## C3H2OCl (P21/c, 56 atoms per cell, 296 K, diffraction)
Lab-measured results
unit cell volume: 695 Å³

## Au2Ho (CaC2 type, I4/mmm, 6 atoms per cell)
Lab-measured results
unit cell volume: 121 Å³